We ran r2SCAN with HSE06 band edges on substitutional fluorine on the oxygen site in trigonal Ba3MgNb2O9 (P-3m1, trigonal) (6i position, fractional coordinates 0.17, 0.83, 0.67) (remark: further charges may be stable) and found that its unpaired electrons (charge +1) is 0.00 and its unpaired electrons (charge 0) is 1.
When trigonal CuAgC (P-3m1, trigonal) is calculated with r2SCAN, the volume is 12.7 Å³/atom.
We ran r2SCAN+U on Fr2Ti2O5 (C2/m) and found that its nearest neighbours (Ti–O) is 1.72 Å and its nearest neighbours (Fr–O) is 3.13 Å.
When MgZrFe4 (F-43m) is calculated with r2SCAN, the interband ε2 (3 eV) is 18 and the interband ε2 (5 eV) is 8.3.
When a missing antimony atom in tetragonal ordered Ga0.5Al0.5Sb (P-4m2, tetragonal) is calculated with HSE06, the transition level above valence band (+1/0) is 0.64 eV, the transition level below conduction band (+1/0) is 0.45 eV, the transition level above valence band (0/-1) is 0.80 eV, the transition level below conduction band (0/-1) is 0.30 eV, the transition level above valence band (-1/-2) is 0.84 eV and the transition level below conduction band (-1/-2) is 0.26 eV.
Experiment gives LiFeO2 (alloy, Fm-3m) a Debye temperature of 592 K (calorimetric, T³ term of low-temperature heat capacity). When t-LiFeO2 (Pna2_1, orthorhombic) is calculated with r2SCAN+U, the highest phonon frequency is 729 cm-1, the highest longitudinal phonon frequency at gamma is 728 cm-1, the mean phonon frequency is 386 cm-1, the Debye temperature of the mean phonon frequency is 741 K, the widest phonon gap is 65 cm-1 and the zero point energy is 71.9 meV/atom.
When monoclinic Cu5O2(SeO3)2Cl2 (P2_1/c, monoclinic) is calculated with r2SCAN shifted to the HSE06 gap, the onset of direct absorption at 1 per μm is 3.31 eV, the calculated onset above band gap is 0.02 eV, the onset of direct absorption at 10 per μm is 3.35 eV, the direct absorption at 589 nm is 0.00 per μm and the efficiency of an ideal solar cell 0.5 μm thick by direct absorption is 2.2 %.
We ran r2SCAN+rVV10 on triclinic C20H20N2O8Zn (P-1, triclinic) and found that its mean Bader charge (N) is -1.33 e, its mean Bader charge (H) is 0.19 e, its mean Bader charge (Zn) is 1.39 e, its mean Bader charge (C) is 0.37 e and its mean Bader charge (O) is -1.24 e.
When a neutral I vacancy (site 1 of 3) in Sc2I3 (C2/m) (30-atom cell, Sc-rich) is calculated with r2SCAN+D3(BJ), the formation energy is 1.03 eV.
When rhombohedral LaYS2 (R-3m, rhombohedral) is calculated with r2SCAN, the plasma frequency is 5.49 eV, the rms Fermi velocity is 7.53 ×10⁵ m/s, the resistivity times mean free path is 13.0 ×10⁻¹⁶ Ω m², the lowest plasma frequency is 5.46 eV, the highest plasma frequency is 5.55 eV and the resistivity times mean free path along best axis is 12.4 ×10⁻¹⁶ Ω m².
We ran r2SCAN+rVV10 on BaLaBi2Se6 (P21/c) and found that its energy above hull is 0.0 meV/atom, its cohesive energy is 4.12 eV/atom, its density is 6.77 g/cm³ and its formation energy with spin-orbit coupling is -1.297 eV/atom.
We ran mBEEF on tetragonal Ta2Ru4CoNi (P4/mmm, tetragonal) (-1% axial strain in the [001] direction) and found that its density of states within about 0.2 eV of the Fermi level is 0.897 states/eV per atom and its uniaxial stress, positive in tension is -1.800 GPa.
We ran r2SCAN on tetragonal La3Nb2N6 (I4/mmm, tetragonal) and found that its mean Bader basin volume (La) is 19.2 Å³, its mean Bader basin volume (Nb) is 11.4 Å³ and its mean Bader basin volume (N) is 14.5 Å³.
When orthorhombic V7C3 (Pnma, orthorhombic) is calculated with r2SCAN, the electrons per atom (filled shells, V 3d) is 3.9, the band centre from the Fermi level (filled shells, V 3d) is -2.05 eV, the electrons per atom (filled shells, C 2p) is 3.4 and the band centre from the Fermi level (filled shells, C 2p) is -4.38 eV.
We ran r2SCAN+rVV10 on CsGaBr4 (Pnma) and found that its gap slope with pressure is -1.2 meV/GPa, its calculated gap slope with log volume is 0.01 eV, its calculated least direct gap slope with log volume is -0.12 eV and its hydrostatic bulk modulus is 12.2 GPa.
When monoclinic Hf4N3 (C2/m, monoclinic) is calculated with r2SCAN, the density is 13.60 g/cm³, the energy above competing phases is 41 meV/atom, the cohesive energy is 7.41 eV/atom and the states at Fermi level is 0.34 per eV per atom.
When monoclinic MgV2O2F6 (C2, monoclinic) is calculated with r2SCAN+U, the mean Bader basin volume (Mg) is 5.5 Å³, the mean Bader basin volume (V) is 7.0 Å³, the mean Bader basin volume (O) is 13.6 Å³ and the mean Bader basin volume (F) is 14.7 Å³.
We ran r2SCAN+rVV10 on TiH2(101) [I4/mmm] grown on Sb2Te(0001) [P-3m1] and found that its work of separation is 0.749 J/m², its shortest distance across is 2.50 Å and its contact potential is -0.364 eV.
We ran r2SCAN on cubic ScZrW4 (F-43m, cubic) and found that its permittivity at 633 nm (ε1) is 6.1 and its permittivity at 633 nm (ε2) is 31.
We ran PBEsol on K4H3Br (Pmmm) and found that its volume is 26.5 Å³/atom.
We ran r2SCAN on orthorhombic Ba2VS3F2 (Pnma, orthorhombic) (at 600 kelvin) and found that its lattice thermal conductivity within one 100 nm grain (a) is 1.2 W/(m K), its lattice thermal conductivity within one 100 nm grain (b) is 0.90 W/(m K) and its lattice thermal conductivity within one 100 nm grain (c) is 0.84 W/(m K).
When a-SiSrON (33.6 at.% Si, 1.8 at.% Sr, 56.3 at.% O and 8.4 at.% N) is calculated with r2SCAN (remark: a learned potential made the glass), the formation energy is -2.632 eV/atom.
We ran rev-vdW-DF2 on trigonal Y3Hf2N4 (P-3m1, trigonal) and found that its magnetic moment is 0.00 μB/atom.
We ran a learned potential on amorphous aluminum silicon lanthanum oxide (Si/(Al+Si+La) = 0.31, La/(Al+Si+La) = 0.16) and found that its density is 3.344 g/cm³, its number density is 74.552 atoms/nm³ and its mean coordination of the cations is 4.660.